First-principles data

We ran r2SCAN+rVV10 on Sr3Nb6O11 (No. 164) and found that its formation energy from the elements is -2.70 eV atom⁻¹.
We ran HSE06 on LaNiZnGe (No. 160) and found that its formation energy from the elements is -0.52 eV atom⁻¹.
When WO3 (R-3c) is calculated with r2SCAN, the formation energy from the elements is -2.27 eV atom⁻¹. In the lab, WO3 (P21/c) shows a formation enthalpy of -842.9 kJ/mol.
We ran r2SCAN on NiSbAs (No. 61) and found that its formation energy from the elements is -0.23 eV atom⁻¹.
We ran r2SCAN on Fe3Al4Ge (No. 129) and found that its formation energy from the elements is -0.15 eV atom⁻¹.
We ran r2SCAN on BeZnSe2 (No. 26) and found that its formation energy from the elements is -0.87 eV atom⁻¹.
When Tl3Cu2NiF9 (No. 164) is calculated with r2SCAN+U, the formation energy from the elements is -1.97 eV atom⁻¹.
When BaAg3F6 (Cmmm) is calculated with r2SCAN, the formation energy from the elements is -2.07 eV atom⁻¹.
When Rb8Ru3O8 (No. 12) is calculated with r2SCAN+rVV10, the formation energy from the elements is -1.25 eV atom⁻¹.
We ran r2SCAN on Lu2PdO4 (No. 64) and found that its formation energy from the elements is -2.89 eV atom⁻¹.
We ran HSE06+D3 on Ag2GeS3 (No. 36) and found that its formation energy from the elements is -0.28 eV atom⁻¹. In experiments on it, the formation enthalpy is -198 kJ/mol, or -0.342 eV/atom (298 K, EMF).
We ran BEEF-vdW on AlZn3GaSe6 (No. 160) and found that its formation energy from the elements is -0.64 eV atom⁻¹.
We ran r2SCAN on Y6P2TeSe3 (C2/m) and found that its formation energy from the elements is -1.95 eV atom⁻¹.
When Ra4US6 (No. 167) is calculated with r2SCAN+rVV10, the formation energy from the elements is -2.21 eV atom⁻¹.
When TiRh6Ga (No. 123) is calculated with r2SCAN, the formation energy from the elements is -0.51 eV atom⁻¹.
When ReGa (No. 198) is calculated with r2SCAN, the formation energy from the elements is 0.15 eV atom⁻¹.
We ran N12 on Cs2CaCdSb2 (No. 115) and found that its formation energy from the elements is -0.51 eV atom⁻¹.
We ran r2SCAN+U on RbAgPuCl5 (No. 15) and found that its formation energy from the elements is -1.93 eV atom⁻¹.
When PtSiS (No. 29) is calculated with r2SCAN, the formation energy from the elements is -0.84 eV atom⁻¹.
We ran MACE-MPA-0 (machine-learned potential) on HfZrTeSe (No. 6) (periodic 2/2 multilayer) and found that its formation energy from the elements is -0.92 eV atom⁻¹.
We ran AM05 on KAg2Sb (No. 225) and found that its formation energy from the elements is 0.07 eV atom⁻¹.
We ran r2SCAN on PdAg4Au7 (No. 2) and found that its formation energy from the elements is -0.09 eV atom⁻¹.
When sulvanite Cu3NbS4 (P-43m) is calculated with BLYP, the formation energy from the elements is -0.69 eV atom⁻¹.
We ran r2SCAN+rVV10 on AgCdInS3 (No. 8) and found that its formation energy from the elements is -0.61 eV atom⁻¹.